DFT results

Q: What does DFT (r2SCAN) give for antiperovskite Ca3GeN?
A: The computed electronic band gap is 0.00 eV.

Q: What does revPBE give for a film, in (10-10) orientation, of AuCuSn2 (roughly 7 angstroms thick)?
A: The computed electronic band gap is 0.00 eV.

Q: What does DFT-PBE give for IrPt3 (Pm-3m)?
A: The computed electronic band gap is 0.00 eV.

Task: estimate the HSE06@PBE result for vacancy-ordered double perovskite Cl6Cs2Pb.
Answer: computed electronic band gap 2.56 eV

Q: What does HSE06@PBE give for a (0001)-oriented beta-N4Si3 surface (d_slab = 7.3 Å)?
A: The computed electronic band gap is 3.35 eV.
Experiment gives bulk N4Si3 (amorphous) a band gap of 5.0 eV (stoichiometric).

Task: estimate the DFT-PBEsol result for antifluorite Rb2S (under 4 GPa).
Answer: computed electronic band gap 2.31 eV

Q: What does hybrid DFT (HSE06) give for Br3Cl6Ga (R-3)?
A: The computed electronic band gap is 2.87 eV.

Q: What does HSE06@PBE give for cubic Na2S?
A: The computed electronic band gap is 3.50 eV.

Q: What does PW91 give for Al2AsP (P-4m2) (1/1 superlattice)?
A: The computed electronic band gap is 1.28 eV.

Task: estimate the hybrid DFT (HSE06) result for GeI4Mg (P2_1/m).
Answer: computed electronic band gap 3.14 eV

Task: estimate the DFT-PBEsol result for C2HfTi (P4/mmm).
Answer: computed electronic band gap 0.00 eV

Q: What does DFT-PBEsol give for GaBP2 (P3m1) (+2.4% biaxial strain in the (0001) plane)?
A: The computed electronic band gap is 0.47 eV.

Task: estimate the hybrid DFT (HSE06) result for BAl2P2As (I-4m2).
Answer: computed electronic band gap 1.47 eV

Task: estimate the DFT-PBEsol result for Ge2TaTi (P4mm) (with the lattice vectors of TiMoGe2).
Answer: computed electronic band gap 0.00 eV

Q: What does hybrid DFT (HSE06) give for double perovskite Ca2MgO6Te?
A: The computed electronic band gap is 5.18 eV.

Q: What does DFT (r2SCAN) give for AlGeTi3 (Pm-3m)?
A: The computed electronic band gap is 0.00 eV.

Q: What does HSE03 give for a (001)-oriented α-cristobalite GeO2 surface (P4_12_12) (d_slab = 7.3 Å)?
A: The computed electronic band gap is 3.50 eV.
Experimentally, bulk GeO2 (rutile, P42/mnm) has a band gap of 4.68 eV.

Q: What does WC give for wurtzite GaN (under biaxial strain of -3% in the (0001) plane)?
A: The computed electronic band gap is 1.93 eV.
In the lab, unstrained GaN (P63mc) shows a band gap of 3.3 eV (0 K, direct).

Q: What does HSE06@PBE give for LiBGeO4 (I-4) (+0.8% biaxial strain in the (001) plane)?
A: The computed electronic band gap is 6.65 eV.

Task: estimate the hybrid DFT (HSE06) result for rutile TiO2 (P42/mnm).
Answer: computed electronic band gap 3.39 eV
In experiments on it, the band gap is 3.0 eV (rutile, bulk).

Q: What does DFT-PBEsol give for Sc2Si2O7 (C2/m) (on the lattice of Y2Si2O7)?
A: The computed electronic band gap is 3.66 eV.

Q: What does HSE06@PBE give for gahnite (Al2O4Zn) (ε_[001] = +2.4%, uniaxial)?
A: The computed electronic band gap is 5.88 eV.

Task: estimate the GW (G0W0@PBE) result for CaMg2N2 (P-3m1).
Answer: computed electronic band gap 3.18 eV
As measured, it has a band gap of 3.2 eV (trigonal P-3m1, powder, 300 K, diffuse reflectance).

Q: What does DFT (LDA) give for MgAl2S2Se2 (I41md) (+3.6% biaxial strain in the (001) plane)?
A: The computed electronic band gap is 1.31 eV.

Q: What does hybrid DFT (HSE06) give for Cl6O4S3 (C2)?
A: The computed electronic band gap is 4.07 eV.

Task: estimate the hybrid DFT (HSE06) result for B2Ba2CaO6 (C2/m).
Answer: computed electronic band gap 6.37 eV

Task: estimate the DFT (r2SCAN) result for CrPt3 (P6_3/mmc).
Answer: computed electronic band gap 0.00 eV

Q: What does DFT (r2SCAN) give for InO7ScSi2 (C2)?
A: The computed electronic band gap is 4.29 eV.

Task: estimate the DFT (r2SCAN) result for C2Na2 (Pnma).
Answer: computed electronic band gap 4.13 eV

Task: estimate the DFT (r2SCAN) result for Bi2Ni3S2 (Pmmn).
Answer: computed electronic band gap 0.00 eV
As measured, Bi2Ni3S2 (C2/m) has a band gap of 0 eV (a metal, no gap).

Q: What does hybrid DFT (HSE06) give for Bi2O2Se (I4/mmm) (+4.5% shear, axes [100] and [001])?
A: The computed electronic band gap is 1.04 eV.

Task: estimate the DFT (r2SCAN) result for MoTa (Cmmm) (under biaxial strain of +0.75% in the (100) plane).
Answer: computed electronic band gap 0.00 eV